r2SCAN+rVV10 shifted to the HSE06 gap gives KLa2AgS4 in Cmcm a refractive index at long wavelengths of 2.33, an electronic permittivity of 5.43, a refractive index at 589 nm of 2.47, a birefringence at long wavelengths of 0.076, a birefringence at 589 nm of 0.092 and an onset of direct absorption at 1 per μm of 2.71 eV. HSE06 predicts that BaRh2SnGe in I4mm has a theoretical band gap of 0.00 eV. HSE06 predicts that ordered Mg0.25Zn0.75O in Pmn2_1 has a theoretical band gap of 3.21 eV. Measurements on Mg0.25Zn0.75O (alloy, P63mc) find a band gap of 3.83 eV (film, optical absorption). r2SCAN gives a neutral missing O atom (v_O) in MgAl2O4 spinel in Fd-3m (O-rich growth conditions) a unrelaxed formation energy of 7.33 eV and a change of net moment of 0.0 μB. LDA gives C13H10N4Se5 in C2 a theoretical band gap of 0.64 eV. r2SCAN gives Hf8C3P2N3 in P-3m1 a colour CIELAB (L*) of 81, a colour CIELAB (a*) of 0.00, a colour CIELAB (b*) of 18 and a colour CIELAB (C*) of 18. GFN1-xTB (tight binding) gives ordered Si0.5Ge0.1Sn0.4 in R3m ((10-10) plane strained biaxially by +1%, remaining dimensions unchanged) an energy relative to the unstrained cell of 2.461 meV/atom and a mean in-plane stress, positive in tension of 1.439 GPa. r2SCAN predicts that Cu2HgSiSeS3 in Cm has a strongest infrared line of 467 cm-1, a strongest infrared line's intensity of 753 km/mol, a total infrared intensity of 2424 km/mol and a highest polar longitudinal frequency of 509 cm-1. SevenNet-l3i5 (machine-learned potential) predicts that BaSrCa2Se8 in P422 has an elastic constant C44 of 18.39 GPa, a Poisson's ratio (Hill average) of 0.292, a longitudinal speed of sound in a polycrystal of 3.623 km/s, a transverse speed of sound in a polycrystal of 1.964 km/s and an elastic Debye temperature of 216.4 K. r2SCAN+U gives Mn4(P4O13)(PO4)(P2O7) in P-1 a hole mass (along a) of 1.5 m_e, a hole mass (at 19° from b) of 19 m_e and a hole mass (at 7° from the normal to the ab plane) of 34 m_e. r2SCAN predicts that Ba4AmRu3O12 in C2/m has a nearest neighbours (Ru–O) of 1.94 Å, a nearest neighbours (Am–O) of 2.20 Å and a nearest neighbours (Ba–O) of 2.73 Å. r2SCAN gives the Sc5Pb3/Cd2SeTe(110) metal-semiconductor junction an interface energy of -0.82 J/m². HSE06 predicts that Sr4FeNbO8 in Cmmm has a theoretical least direct gap of 3.12 eV. r2SCAN+rVV10 gives K2Ag2Te3 in Cmcm an interband ε2 (0.5 eV) of 1.8, an interband ε2 (0.75 eV) of 2.0, an interband ε2 (1 eV) of 2.1, an interband ε2 (1.25 eV) of 3.5, an interband ε2 (1.5 eV) of 3.6 and an interband ε2 (2 eV) of 2.5. r2SCAN+rVV10 predicts that Mg5As2Te2 in P-3m1 has a bulk modulus of 31 GPa. r2SCAN+U+rVV10 shifted to the HSE06 gap predicts that KMnAsCl6 in P312 has an onset of direct absorption at 1 per μm of 4.44 eV, a theoretical onset above band gap of 0.07 eV, an onset of direct absorption at 10 per μm of 4.53 eV, a direct absorption at 589 nm of 0.00 per μm and an efficiency of an ideal solar cell 0.5 μm thick by direct absorption of 0.0 %. r2SCAN+rVV10 and HSE06 gives (O2)BiF6 in P-1 a strongest infrared line of 515 cm-1, a strongest infrared line's intensity of 324 km/mol, a total infrared intensity of 1749 km/mol and a highest polar longitudinal frequency of 1822 cm-1. revPBE predicts that chalcopyrite-type ZnSnSb2 has a formation energy of -0.08 eV per atom. r2SCAN+rVV10 with HSE06 band edges gives a Cl dopant on an O site (Cl_O) in C6H4CsNO3 in P2_1/c (site multiplicity 4, Wyckoff letter e, coordinates 0.14 0.49 0.16) (remark: further charges may be stable) a unpaired electrons (charge +1) of 0.00 and a unpaired electrons (charge 0) of 1. r2SCAN with HSE06 band edges gives a native S interstitial (S_i) in KCu4AsS4 in P2_1 (under the most favorable growth conditions for the defect) (remark: further charges may be stable) a formation energy with Fermi level at valence band top (charge 0) of 1.42 eV and a formation energy with Fermi level at valence band top (charge -2) of 4.43 eV. r2SCAN predicts that PrPtF7 in P2_1/c has an elastic constant (C44) of 49.8 GPa, an elastic constant (C55) of 41.2 GPa, an elastic constant (C66) of 32.0 GPa, an elastic constant (C15) of 22.4 GPa, an elastic constant (C25) of -13.1 GPa and an elastic constant (C35) of 3.0 GPa. r2SCAN predicts that Al2S3 in Cc (at 600 K) has a cubic forces at classical thermal displacements percent of harmonic of 23, a four phonon percent of heat carrying phonons scattering of 16 and a tunnelling percent of conductivity of 4. HSE06 predicts that BiTeO4F in C2/m has a theoretical band gap of 3.63 eV. r2SCAN gives Sn2Mo15S19 in P6_3/m a band centre from the Fermi level (filled shells, S 3p) of -3.66 eV.